crystal & space group & system & theory & remark & result & measured \\
\hline
orthorhombic bismuth metasilicate & Cmc2_1, #36 & Pb-on-Bi substitution & HSE06 & - & (-/+) level relative to the valence band maximum 1.02 eV; (-/+) level's depth below the conduction band minimum 3.00 eV & - \\
hexagonal Sc6MnSb2 & P-62m, #189 & - & r²SCAN & - & Sc-site μ_spin magnitude (incl. SOC) 0.44 Bohr magnetons; Mn-site μ_spin magnitude (incl. SOC) 3.44 Bohr magnetons; net spin magnetic moment including spin–orbit interaction 1.23 μB per formula unit & - \\
monoclinic Sc3Cu4Zn2 & C2/m, #12 & - & r²SCAN & - & absorption cross section per particle volume (C_abs/V) for a small sphere immersed in water, 400 to 700 nm 25 μm²/μm³; absorption cross section per particle volume (C_abs/V) for a small sphere immersed in water, 700 to 1350 nm 5.3 μm²/μm³ & - \\
wurtzite-derived Zn2PN3 & - & - & derived from AMSET without the carriers' screening of phonons (r2SCAN's bands fitted to HSE06's, with spin-orbit coupling), and from the phonons' Boltzmann equation (r2SCAN) & - & peak n-type ZT at 600 K with the lattice thermal conductivity scaled from 300 K 0.0127 & - \\
1T-SnSe2 & P-3m1 & - & r2SCAN+rVV10 & - & volume per atom 26.3 Å³ per atom & volume 25.64 Å³/atom (diffraction) \\
tetragonal In2SiPo & I-42d, #122 & - & HSE06+D3 & - & magnetization M 0.00 μ_B/atom & - \\
orthorhombic BaAu2SnS4 & C222_1, #20 & at 600 kelvin & r2SCAN+rVV10 & - & ω at 50% κph accumulation 26 cm^-1; ω at 90% κph accumulation 63 cm^-1 & - \\
cubic SrCaInSn & F-43m, #216 & - & r²SCAN & - & heat of formation -0.60 eV/atom & - \\
rhombohedral lead nickelate & R3c, #161 & - & r2SCAN+U & - & incompressibility 151 GPa & - \\
cubic thallium magnesium fluoride & Pm-3m, #221 & - & r²SCAN & - & E_hull 0.0 meV per atom; crystal binding energy relative to isolated atoms 4.36 eV/atom; density 6.98 g/cc; formation energy per atom including spin-orbit coupling -3.030 eV/atom & - \\
tetragonal Co2RuGaC & P4/mmm, #123 & - & r²SCAN & metallic, and in good metals electrons carry most of the heat & B/G 1.93; longitudinal sound velocity 6.55 km/s; transverse elastic wave velocity vt 3.63 km/s; Debye sound velocity vD 4.04 km/s; Debye temperature θD 538 K; κ_min 1.5 W/m-K & - \\
orthorhombic Zr2TaIr3 & Immm, #71 & - & r²SCAN & - & reflectivity for light of wavelength 450 nm 51 %; reflectivity for light of wavelength 550 nm 49 %; reflectivity for light of wavelength 633 nm 51 %; reflectivity for light of wavelength 650 nm 51 % & - \\
trigonal KIrAsO6 & P312, #149 & - & r²SCAN & - & E_hull 54 meV per atom; crystal binding energy relative to isolated atoms 4.29 eV/atom; density 5.09 g/cc; formation energy per atom including spin-orbit coupling -1.203 eV/atom & - \\
orthorhombic barium hexafluorohafnate & Cmme, #67 & H in an interstitial position, in the growth limit that most favours this defect & r2SCAN with HSE06 band edges & - & formation energy with the Fermi level at midgap 1.14 eV & - \\
Ba2CuF6 & Cmce & (001) surface, ending in half a plane of F over F & r²SCAN & - & sphere-integrated magnetic moment of the topmost copper atoms 0.75 Bohr magnetons & - \\
cubic Na2PbF4 & Fd-3m, #227 & - & r²SCAN & - & Pb 6s electron count per atom (filled states) 1.9; centroid of the occupied Pb 6s PDOS (E_VBM = 0) -4.73 eV; Pb 6p electron count per atom (filled states) 0.7; centroid of the occupied Pb 6p PDOS (E_VBM = 0) -3.04 eV; F 2p electron count per atom (filled states) 5.7; centroid of the occupied F 2p PDOS (E_VBM = 0) -2.38 eV & - \\